Computed values

- glassy Si₄₀N₄₀O₂₀, iron dopant on a silicon site, mean over sites: r2SCAN (remark: the same calculation in HSE06 failed its lab check in oxides; a learned potential made the glass) (+1/0) level relative to the valence band maximum -0.20 eV, (0/-1) level relative to the valence band maximum 0.72 eV, (-1/-2) level relative to the valence band maximum 2.70 eV
- TaGe [I4₁md, tetragonal], on the lattice of TaP: PBEsol lowest zone-center optical phonon frequency (negative if imaginary) 107.7 cm-1
- RbB₃S₅ [P1, triclinic]: HSE06 effective mass of electrons 1.11 m_0
- GeSbS [C2/m]: r²SCAN+rVV10 DOS at EF 0.17 per eV per atom
- ordered Sn₀.₃Ge₀.₇ [Imm2, orthorhombic], neutral missing germanium atom (site 3 of 7), 30-atom cell: PBEsol DOS within ~0.4 eV of EF 0.269 states/eV per atom
- Cs₂CaH₄ [I4/mmm, tetragonal]: an estimate of Ce³⁺'s light (r²SCAN+U ΔSCF and a learned potential's force constants, scaled to measurement) estimated Eem (Ce³⁺, 5d→4f) 1.98 eV
- EuScGe [I4/mmm, tetragonal]: r2SCAN (remark: metallic, and in good metals electrons carry most of the heat) ratio of bulk modulus to shear modulus 1.35, longitudinal sound velocity 4.18 km s⁻¹, S-wave velocity VS 2.55 km s⁻¹, average acoustic velocity 2.82 km s⁻¹, Debye characteristic temperature 284 K, κL,min 0.59 W/(m·K)
- cadmium(II) telluride (CdTe), +1% biaxial strain in the (111) plane: CHGNet 0.3.0+D3(BJ) (machine-learned potential) strain energy per atom 0.129 meV per atom, average in-plane stress (tensile positive) 0.020 GPa